A S dopant on an O site (SO) (next to 2 Te) in CaTeO₄ (space group Pbcn) (1 of 32 replaced) was studied in HSE, where its calculated largest gap near E_F equals 3.863 eV and its calculated E_gap (HOMO-LUMO) equals 3.863 eV.
Within B3PW91, a Ca dopant on a Nb site (CaNb) (3-fold site) in Ba₅Nb₄O₁₅ (space group P3̄m1) (1 of 4 replaced) is found to have a calculated largest gap near E_F of 2.498 eV, a calculated E_gap (HOMO-LUMO) of 2.498 eV, a total spin magnetic moment of the cell of 3 Bohr magnetons and a highest spin magnetic moment among all atomic sites of 0.847 Bohr magnetons. Experiment gives undoped Ba5Nb4O15 (P-3m1) a band gap of 3.8 eV.
A neutral Ga-site vacancy (VGa) (site 3 of 3) in Ga₅AlN₅As (space group P3) (cell size N_atoms = 36) was studied in r²SCAN, where its calculated largest gap near E_F equals 1.449 eV and its calculated E_gap (HOMO-LUMO) equals 0.024 eV.
An Ag dopant on a Pb site (AgPb) in galena (PbS) (1 of 16 replaced) was studied in HSE, where its calculated largest gap near E_F equals 0.625 eV and its calculated E_gap (HOMO-LUMO) equals 0.000 eV. In experiments on undoped PbS (Fm-3m), the band gap is 0.41 eV (powder, diffuse reflectance).
A Fe dopant on a Ge site (FeGe) in post-perovskite MgGeO₃ (Fe doping level: 25%) was studied in LDA (remark: doubtful), where its calculated largest gap near E_F equals 0.530 eV. When undoped MgGeO3 (Pbca) is measured, the optical gap is 5.68 eV (polycrystal, 295 K, diffuse reflectance).
Bi substituting for As (site 2 of 6) in In3Ga5P2As6 (space group Cm) (1 in 18) was studied in r²SCANh, where its calculated largest gap near E_F equals 0.704 eV and its calculated E_gap (HOMO-LUMO) equals 0.704 eV.
A Mo dopant on a Cu site (MoCu) in chalcopyrite CuBS₂ (1 of 10 replaced) was studied in LDA, where its calculated largest gap near E_F equals 0.589 eV and its calculated E_gap (HOMO-LUMO) equals 0.000 eV. Experimentally, CuBS2 (I-42d) has an optical gap of 3.61 eV (at an unstated temperature, by diffuse reflectance, on a powder).
Within r²SCAN+SOC, a Ga dopant on an In site (GaIn) (site 2 of 2) in KInCl₃ (space group R3̄) (1 of 8 replaced) is found to have a calculated largest gap near E_F of 2.445 eV and a calculated E_gap (HOMO-LUMO) of 2.445 eV.